Calculated properties

crystal; symmetry; system; method; remark; result; measured
tetragonal barium iron oxide (Ba2FeO4); No. 139; -; r2SCAN+U; -; "energy above hull 9 meV/atom; states at Fermi level 0.08 per eV per atom; unenhanced Sommerfeld coefficient 1.40 mJ/(mol K²); density 6.22 g/cm³"; -
tetragonal zirconium iron germanide (ZrFe4Ge2); No. 136; -; PBEsol+DMFT; -; electronic heat capacity coefficient γ 53.186 mJ/(mol K²); -
cubic intermetallic ScHfIrPt; No. 216; -; r2SCAN meta-GGA; -; "energy above hull 100 meV/atom; cohesive energy 6.88 eV/atom; states at Fermi level 0.65 per eV per atom; unenhanced Sommerfeld coefficient 6.12 mJ/(mol K²); density 14.46 g/cm³; formation energy with spin-orbit coupling -1.070 eV/atom"; -
monoclinic magnesium titanium selenide (MgTi3Se6); No. 11; -; r2SCAN+rVV10; -; "energy above hull 82 meV/atom; cohesive energy 4.58 eV/atom; states at Fermi level 0.23 per eV per atom; unenhanced Sommerfeld coefficient 5.5 mJ/(mol K²); density 5.01 g/cm³"; -
Sr2CdTcO6; P-1; -; r2SCAN meta-GGA; -; "energy above hull 23 meV/atom; cohesive energy 5.01 eV/atom; states at Fermi level 0.15 per eV per atom; unenhanced Sommerfeld coefficient 3.4 mJ/(mol K²); density 5.92 g/cm³"; -
orthorhombic zirconium platinum iridium silicide (Zr2PtIrSi2); No. 31; -; DFT (PBEsol); -; "lowest optical phonon at the zone centre (negative if imaginary) 89.30 cm⁻¹; mean linear thermal expansion coefficient at 300 K 7.315 10⁻⁶/K; mean Grüneisen parameter at 300 K 1.934; heat capacity at constant pressure at 300 K 138.72 J/(mol K); entropy at 298.15 K 175.08 J/(mol K)"; -
hexagonal lanthanum nickel telluride (La2Ni2Te); No. 187; -; r2SCAN+rVV10; -; "energy above hull 55 meV/atom; cohesive energy 5.00 eV/atom; states at Fermi level 0.96 per eV per atom; unenhanced Sommerfeld coefficient 11.35 mJ/(mol K²); density 6.97 g/cm³; formation energy with spin-orbit coupling -0.847 eV/atom"; -
FeSn alloyed with Au at 6 of 12 Fe positions and Al at 5 of 12 Sn positions; -; -; r2SCAN meta-GGA; it fails the test of stability; "volume change on forming from the elements 2.56 %; heat of formation -0.0541 eV/atom; energy above competing phases 0.1719 eV/atom"; -
monoclinic calcium platinum silicide (Ca3Pt7Si4); No. 12; -; r2SCAN meta-GGA; -; "energy above hull 43 meV/atom; cohesive energy 5.62 eV/atom; states at Fermi level 0.35 per eV per atom; unenhanced Sommerfeld coefficient 11.6 mJ/(mol K²); density 11.18 g/cm³; formation energy with spin-orbit coupling -0.973 eV/atom"; -
trigonal intermetallic Nb3Cr8Al; No. 156; -; r2SCAN meta-GGA; -; "energy above hull 218 meV/atom; cohesive energy 4.10 eV/atom; states at Fermi level 0.56 per eV per atom; unenhanced Sommerfeld coefficient 15.8 mJ/(mol K²); density 7.41 g/cm³"; -
orthorhombic LaAsS; No. 62; -; r2SCAN meta-GGA; -; "isochoric heat capacity (50 K) 22.2 J/(mol K); isochoric heat capacity (100 K) 48.9 J/(mol K); isochoric heat capacity (200 K) 66.3 J/(mol K); isochoric heat capacity (298 K) 70.8 J/(mol K); isochoric heat capacity (600 K) 73.8 J/(mol K); isochoric heat capacity (1000 K) 74.4 J/(mol K)"; -
rhombohedral intermetallic YMgPd4Ga2; No. 166; -; r2SCAN meta-GGA; -; "energy above hull 59 meV/atom; cohesive energy 4.25 eV/atom; states at Fermi level 0.38 per eV per atom; unenhanced Sommerfeld coefficient 7.12 mJ/(mol K²); density 8.43 g/cm³"; -
hexagonal Tb5Ge3C; No. 193; -; r2SCAN meta-GGA; -; "energy above hull 32 meV/atom; states at Fermi level 0.76 per eV per atom; unenhanced Sommerfeld coefficient 16.11 mJ/(mol K²); density 8.31 g/cm³"; -
La3Au2Sn4; C2/m; -; r2SCAN meta-GGA; -; "energy above hull 26 meV/atom; cohesive energy 4.37 eV/atom; states at Fermi level 0.62 per eV per atom; unenhanced Sommerfeld coefficient 13.14 mJ/(mol K²); density 8.43 g/cm³; formation energy with spin-orbit coupling -0.866 eV/atom"; -
tetragonal intermetallic La12AgAl3; No. 123; -; r2SCAN meta-GGA; -; "energy above hull 59 meV/atom; cohesive energy 3.97 eV/atom; states at Fermi level 1.27 per eV per atom; unenhanced Sommerfeld coefficient 48.0 mJ/(mol K²); density 6.21 g/cm³"; -
AgSbSe2; R-3m; -; r2SCAN meta-GGA; -; "energy above hull 31 meV/atom; cohesive energy 2.83 eV/atom; states at Fermi level 0.009 per eV per atom; unenhanced Sommerfeld coefficient 0.08 mJ/(mol K²); density 6.75 g/cm³; formation energy with spin-orbit coupling -0.203 eV/atom"; "density = 6.6 g/cm³ (rhombohedral); AgSbSe2 (Fm-3m): formation enthalpy = -91 kJ/mol, or -0.236 eV/atom (298 K, EMF)"
tetragonal YIrPO; No. 129; -; r2SCAN meta-GGA; -; "energy above hull 44 meV/atom; cohesive energy 6.53 eV/atom; states at Fermi level 0.22 per eV per atom; unenhanced Sommerfeld coefficient 2.04 mJ/(mol K²); density 8.73 g/cm³; formation energy with spin-orbit coupling -2.148 eV/atom"; -
rhombohedral CaSc(BO3)2; No. 148; -; r2SCAN meta-GGA; -; "isochoric heat capacity (50 K) 24 J/(mol K); isochoric heat capacity (100 K) 73 J/(mol K); isochoric heat capacity (200 K) 136 J/(mol K); isochoric heat capacity (298 K) 170 J/(mol K); isochoric heat capacity (600 K) 217 J/(mol K); isochoric heat capacity (1000 K) 236 J/(mol K)"; -
Ba4LaTa3O12; Im-3m; -; r2SCAN meta-GGA; -; "energy above hull 100 meV/atom; cohesive energy 6.68 eV/atom; states at Fermi level 0.28 per eV per atom; unenhanced Sommerfeld coefficient 13.4 mJ/(mol K²); density 7.84 g/cm³; formation energy with spin-orbit coupling -3.179 eV/atom"; -
rhombohedral Tb4C2N; No. 166; element: C; r2SCAN+rVV10, harmonic; -; "ratio of the lowest phonon gap's upper edge to its lower (1 if there is no gap) by r2SCAN 1.18; zero-point energy by r2SCAN 46.4 meV per atom; vibrational entropy at 298 K by r2SCAN 196.0 J/(mol K); mean frequency of C's vibrations by r2SCAN 442 cm⁻¹; mean force constant of C by r2SCAN 144 N/m"; -
orthorhombic gallium arsenide (GaAs); No. 36; -; PET-OMAD-S (machine-learned potential); -; "mean linear thermal expansion coefficient at 300 K 3.874 10⁻⁶/K; mean Grüneisen parameter at 300 K 0.435; heat capacity at constant pressure at 300 K 46.76 J/(mol K); entropy at 298.15 K 68.24 J/(mol K)"; "GaAs (F-43m): linear thermal expansion coefficient = 5.7 10⁻⁶/K (rounded guide value), Grüneisen parameter = 0.72 (298 K), heat capacity = 46.2 J/(mol K) (298.15 K, evaluated compilation); GaAs (zincblende, F-43m): standard entropy = 64.2 J/(mol K) (298.15 K)"
orthorhombic zirconium copper germanide (ZrCuGe); No. 62; -; r2SCAN meta-GGA; -; "energy above hull 5 meV/atom; cohesive energy 5.13 eV/atom; states at Fermi level 0.40 per eV per atom; unenhanced Sommerfeld coefficient 2.82 mJ/(mol K²); density 7.81 g/cm³"; -
tetragonal CuInGeS4; No. 82; -; r2SCAN meta-GGA; -; "isochoric heat capacity (50 K) 47.6 J/(mol K); isochoric heat capacity (100 K) 92.4 J/(mol K); isochoric heat capacity (200 K) 140.0 J/(mol K); isochoric heat capacity (298 K) 156.8 J/(mol K); isochoric heat capacity (600 K) 170.1 J/(mol K); isochoric heat capacity (1000 K) 172.9 J/(mol K)"; -
hexagonal hafnium zinc nitride (Hf2ZnN); No. 194; -; r2SCAN, harmonic; -; "ratio of the lowest phonon gap's upper edge to its lower (1 if there is no gap) by r2SCAN 2.06; zero-point energy by r2SCAN 42.0 meV per atom; vibrational entropy at 298 K by r2SCAN 124.0 J/(mol K)"; -